DFT results

| Formula | Space group | Case | measured | Method | Result |
|---|---|---|---|---|---|
| K2SnGeH6 | Pmc21, no. 26 | - | - | r²SCAN+rVV10 | total magnetic moment per atom 0.0 μB/atom |
| CuRu3 | P-6m2, no. 187 | - | - | LDA | volume per atom 13 A^3/atom |
| 1:2 ordered perovskite Ba3CaTa2O9 | - | - | - | r2SCAN | mass density 7.21 g/cc; E_compound − E_competing phases -70 meV/atom; atomisation energy per atom 6.66 eV per atom |
| Ta2GaC | R3m, no. 160 | - | - | r2SCAN | ΔE_f -0.6 eV per atom |
| Ni6Si2B | P-62m, no. 189 | (11-21) face | - | RPBE | C adsorption energy (RPBE) 2.13 eV |
| monoclinic Cu2GeS3 | - | - | band gap 1.65 eV (powder, 295 K, quantum-efficiency edge) | an optimally tuned hybrid with spin-orbit coupling | theoretical E_gap 1.4 eV |
| IrAsS | Pca21 | - | - | r²SCAN+rVV10 | volume per atom 16 A^3/atom |
| Ca5Pt2Bi | I4/mcm, no. 140 | - | - | PBE | theoretical E_gap 0.0 eV |
| La2O2(CO3) | Ama2 | - | - | PBE | ΔE_f -2.8 eV per atom |
| PbTe | P63/mmc, no. 194 | temperature: 600, bands: hse06 | - | Boltzmann transport with scattering in proportion to the density of states (r²SCAN's bands fitted to HSE06's, with spin-orbit coupling) | undoped Seebeck coefficient at 600 K (scattering rate proportional to the DOS) -30 μV K⁻¹ |
| Na5AuSb2 | R-3m, no. 166 | - | - | HSE06 | theoretical min. direct gap 1.31 eV |
| ordered BaTe0.5S0.5 | P4/mmm, no. 123 | - | - | PBEsol | volume per atom 37 A^3/atom |